Simulation summary

r2SCAN meta-GGA run on Ti4Mo3Pd [Pmmm] finished: bulk modulus = 180 GPa
r2SCAN+U+rVV10 run on Rb2NiCl6 [Fm-3m, no. 225] finished: vibrational free energy (50 K) = 30 meV/atom, vibrational free energy (100 K) = 24 meV/atom, vibrational free energy (200 K) = 2 meV/atom, vibrational free energy (298 K) = -30 meV/atom, vibrational free energy (600 K) = -173 meV/atom, vibrational free energy (1000 K) = -423 meV/atom
r2SCAN shifted to the HSE06 gap run on BaCm2F8 [C2/m, no. 12] finished: refractive index at long wavelengths = 1.59, electronic permittivity = 2.52, refractive index at 589 nm = 1.59, birefringence at long wavelengths = 0.020, birefringence at 589 nm = 0.020, Abbe number = 96
r2SCAN meta-GGA run on ScCoIr [Imma] finished: mean Bader charge (Sc) = 1.60 e, mean Bader charge (Co) = -0.12 e, mean Bader charge (Ir) = -1.48 e
r2SCAN meta-GGA run on W6PtGa [Pm-3, no. 200] finished: density = 18.30 g/cm³, mean distance to the nearest neighbour = 2.542 Å, lattice constant a = 4.988 Å, mean distance from the W site to its 14 nearest neighbours = 2.898 Å
r2SCAN+rVV10 run on Fm-3m Ag(100)/P6_3mc CdBr2(0001) [4H polytype] finished: shortest distance across = 3.07 Å, interface dipole = 0.251 eV
MACE-MPA-0 (machine-learned potential) run on TiRhCu [C2/c, no. 15], under biaxial strain of +4.5% in the (010) plane, other dimensions fixed finished: lowest optical phonon at the zone centre (negative if imaginary) = 45.69 cm⁻¹
r2SCAN meta-GGA run on Li2NiP2 [P4/mbm, no. 127] finished: calculated band gap = 0.00 eV
r2SCAN meta-GGA run on Cs3Cr2O8H [C2/m] finished: energy above hull = 3 meV/atom, cohesive energy = 4.43 eV/atom, density = 3.94 g/cm³
r2SCAN meta-GGA run on TmNiBi [F-43m], at 300 K finished: median free path (heat carriers) = 41 nm, median speed (heat carriers) = 2.1 km/s, median lifetime (heat carriers) = 18 ps
DD-r2SCANH run on Sc2VPO8 [I-4m2, no. 119], at 3 GPa finished: calculated smallest direct gap = 5.370 eV; vs measured: ScV0.5P0.5O4 (alloy, I41/amd) at ambient pressure: band gap = 3.46 eV (295 K, diffuse reflectance)
evGW0@r2SCAN run on C18H14O2Se2 [P-1, no. 2], under biaxial strain of +1.5% in the (010) plane, other dimensions fixed finished: calculated band gap = 2.22 eV
r2SCAN+rVV10 run on HfTeSe [C2/m], at 300 K finished: lattice thermal conductivity (a) = 2.4 W/(m K), lattice thermal conductivity (b) = 8.5 W/(m K), lattice thermal conductivity (c) = 7.0 W/(m K)
r2SCAN+rVV10 run on Ba2MnAu3Sb4 [P-4m2, no. 115] finished: mean Bader basin volume (Ba) = 27.1 Å³, mean Bader basin volume (Mn) = 16.7 Å³, mean Bader basin volume (Au) = 26.4 Å³, mean Bader basin volume (Sb) = 28.4 Å³
r2SCAN meta-GGA run on CaSn2O2(PO4)2 [Fddd, no. 70] finished: energy above hull = 64 meV/atom, cohesive energy = 5.27 eV/atom, density = 4.56 g/cm³, formation energy with spin-orbit coupling = -2.349 eV/atom
HSE06 hybrid DFT run on Ce4PAt5 [C2/m, no. 12] finished: calculated band gap = 0.00 eV